{"compound": "CuMg14AlO16", "space_group": "Pmmm, orthorhombic", "system": "valence-band holes", "method": "r2SCAN + spin-orbit coupling", "remark": "The undoped crystal's own electrons and holes change the coefficient by 10 μV/K or more up to 10¹⁸ per cm³ at 900 K, and the second set's often at heavier doping and lower temperature too. Those values hang on the gap, and on giving electrons and holes the same relaxation time. r2SCAN usually makes a gap too narrow. HSE06 gives these bands a gap of 2.64 eV", "S (600 K, doping 1e+18 cm⁻³) [uV/K]": 731, "S (600 K, doping 1e+19 cm⁻³) [uV/K]": 532, "S (600 K, doping 1e+20 cm⁻³) [uV/K]": 333, "S (600 K, doping 1e+21 cm⁻³) [uV/K]": 123}
{"compound": "RbSbB2O6", "space_group": "Cc", "method": "r²SCAN", "theoretical nonpolar reference bandgap [eV]": 2.06}
{"compound": "a-Sb18S82", "method": "a learned potential", "remark": "the network and its density may be an artifact of the potential", "mass density (ρ) [g/cc]": 2.968, "total atom concentration [atoms/nm³]": 37.080}
{"compound": "NbAs", "space_group": "I41md, tetragonal", "method": "PBEsol+DMFT", "max. long-lived d moment (PM state) [Bohr magnetons]": 0.026, "largest instantaneous d-electron local moment [Bohr magnetons]": 1.732, "ratio of the quasiparticle effective mass to the band mass": 1.095}
{"compound": "η-Nb3Fe3N", "system": "V_Fe[0], site 16c at 0 0 0, Fe-rich", "method": "r²SCAN", "energy of formation [eV]": 2.25}
{"compound": "ordered Mg0.5Hg0.5Se", "space_group": "P-4m2, tetragonal", "system": "+1.2% biaxial strain in the (001) plane", "method": "r²SCAN", "lowest optical phonon frequency at Γ (imaginary shown as negative) [cm^-1]": 39.14, "average κ_L at 300 K [W/(m K)]": 1.917, "κ_L (⊥ c, 300 K) [W/(m K)]": 2.153, "κ_L along the c axis at 300 K [W/(m K)]": 1.445, "average κ_L at 300 K (isotopically pure) [W/(m K)]": 1.940}
{"compound": "Cu2Co(AsO4)2", "space_group": "P-1", "method": "r2SCAN+U", "mean Bader charge on copper atoms [e]": 1.31, "mean Bader charge on cobalt atoms [e]": 1.45, "mean Bader charge on arsenic atoms [e]": 2.81, "mean Bader charge on oxygen atoms [e]": -1.21}
{"compound": "RbPbIrH6", "space_group": "P3m1, trigonal", "method": "r²SCAN", "remark": "without LO-TO splitting", "top zone-centre optical mode [cm^-1]": 2065}
{"compound": "Sr2Mn2CuAs2O2", "space_group": "I-4m2", "method": "r²SCAN", "O-site V_zz [×10²¹ V/m²]": 6.09, "EFG asymmetry (O)": 0.52, "size of the O NMR quadrupolar coupling C_Q [MHz]": 3.77, "maximum oxygen nuclear quadrupole resonance (NQR) frequency [MHz]": 1.08}
{"compound": "CuFeSe2", "space_group": "P-42m, tetragonal", "method": "r2SCAN and PBEsol+U", "highest longitudinal piezoelectric constant e [C/m²]": 0.15, "largest longitudinal piezoelectric modulus d [pC/N]": 3.1, "maximum shear piezoelectric response d_shear [pC/N]": 9.7, "abs(d_h) [pC/N]": 0.0, "largest longitudinal piezoelectric voltage constant [mV m/N]": 18.7, "max. thickness-mode k² [%]": 0.2}
{"compound": "ZrAs8O18", "space_group": "C2/c", "method": "r²SCAN", "m_e* [mₑ]": 1.90}
{"compound": "SnTa2O6", "space_group": "C2/c", "system": "interstitial Sn", "method": "r2SCAN with HSE06 band edges", "remark": "further charges may be stable", "number of unpaired electrons (q = +4)": 0.00, "number of unpaired electrons (q = +3)": 1, "number of unpaired electrons (q = +2)": 0.00}
{"compound": "O3-NaRhO2", "system": "Rh_i, in the growth that favours it most", "method": "r2SCAN with HSE06 band edges", "E_form (E_F at midgap) [eV]": 6.53}
{"compound": "ScAs", "space_group": "P63/mmc, hexagonal", "system": "(10-10) face", "method": "RPBE", "energy of nitrogen adsorption with the revised Perdew–Burke–Ernzerhof (RPBE) functional [eV]": 0.94}
{"compound": "Cu2ZnSiSe4", "space_group": "Pmn21", "system": "at 2 GPa", "method": "HSE12", "theoretical band gap E_g [eV]": 2.18, "lab value": "Cu2ZnSiSe4 (wurtz-stannite, Pmn21) at ambient pressure: band gap 2.2 eV (300 K, indirect)"}
{"compound": "KI2", "space_group": "C2/m", "method": "r2SCAN+rVV10", "Bader volume averaged over K sites [Å³]": 22.4, "Bader volume averaged over I sites [Å³]": 53.0}
{"compound": "CeNiHg", "space_group": "P-62m", "method": "SG4", "volume per atom [Å³/atom]": 19.7}
{"compound": "TiV2C3", "space_group": "P21/m, monoclinic", "system": "spin-orbit: if heavy", "method": "anisotropic Eliashberg theory in r2SCAN", "r2SCAN superconducting critical temperature from the anisotropic Eliashberg equations with any spin–orbit coupling (SOC) correction applied [K]": 8.5}
{"compound": "Ga5PAs3Sb", "space_group": "R3m, rhombohedral", "method": "GGA-PBEsol", "lowest optical phonon frequency at Γ (imaginary shown as negative) [cm^-1]": 37.65, "average κ_L at 300 K [W/(m K)]": 18.92, "κ_L (⊥ c, 300 K) [W/(m K)]": 21.96, "average κ_L at 300 K (isotopically pure) [W/(m K)]": 19.27}
{"compound": "CdZn3S4", "space_group": "P-4m2", "system": "on the lattice of CdZn3Se4", "method": "B3LYP", "theoretical band gap E_g [eV]": 2.54, "lab value": "Cd0.25Zn0.75S (alloy, P63mc): band gap 3.2 eV (film, optical absorption)"}
{"compound": "Mn4Se2S3", "space_group": "C2/m", "method": "r²SCAN", "K_0 [GPa]": 60}
{"compound": "Ho2Al3Si2", "space_group": "C2/m, monoclinic", "system": "(11-2) face, outermost layer Si, subsurface Ho2Al3", "method": "r²SCAN", "surface relaxation Δz of the outer Si atoms (relative to the slab center, outward positive) [Å]": 0.07}
{"compound": "iridium(111)/aluminum titanate (010) interface", "method": "r2SCAN+rVV10 with HSE06 band edges", "remark": "this method failed a lab check: a barrier's change between two metals on one substrate", "electron barrier height [eV]": 1.28, "hole barrier height [eV]": 3.45}
{"compound": "PdV3O9", "space_group": "C2/c, monoclinic", "method": "r²SCAN", "C46 [GPa]": 6.3}
{"compound": "Y2BiWO8", "space_group": "Cmmm, orthorhombic", "method": "r²SCAN", "ΔE_f [eV/atom]": -2.63}
{"compound": "La2Rh3PtGe4", "space_group": "P-4m2, tetragonal", "method": "r²SCAN", "C11 [GPa]": 199, "C12 [GPa]": 89.7, "C13 [GPa]": 125, "C33 [GPa]": 194, "C44 [GPa]": 63.8, "C66 [GPa]": 17.1}
{"compound": "TaTi2O6", "space_group": "P42/mnm", "system": "(001) surface, 8.9 Å film", "method": "HSEsol", "remark": "doubtful: this k-mesh is coarse for a metal", "VBM depth below vacuum [eV]": 4.72}
{"compound": "Hf(0001) on HfO2(100) (polar orthorhombic hafnia structure)", "method": "r2SCAN+rVV10 with HSE06 band edges", "electron barrier height [eV]": 1.52, "lab value": "Hf on HfO2: Schottky barrier for electrons 2.15 eV (passive or anodic film on its parent metal, in electrolyte, internal photoemission)"}
{"compound": "TiRuPdAl", "space_group": "P4mm, tetragonal", "method": "r²SCAN", "wavelength of the dip in R(λ) [nm]": 540, "reflectivity at the dip [%]": 47}
{"compound": "titanium diantimonide (101) on magnesium germanium nitride (010)", "method": "r2SCAN+rVV10", "shortest film–substrate distance [Å]": 1.86, "interface dipole potential step ΔV [eV]": 0.228}
{"compound": "ZrOS", "space_group": "P213", "system": "F on O's site", "method": "r2SCAN with HSE06 band edges", "remark": "further charges may be stable", "number of unpaired electrons (q = +1)": 0.00, "number of unpaired electrons (q = 0)": 1}
{"compound": "Sr5Mg", "space_group": "P4/mmm, tetragonal", "system": "on the lattice of Ca5Mg", "method": "HSE", "mean density of states in a window of roughly ±0.2 eV centred on E_F [states/eV per atom]": 0.844}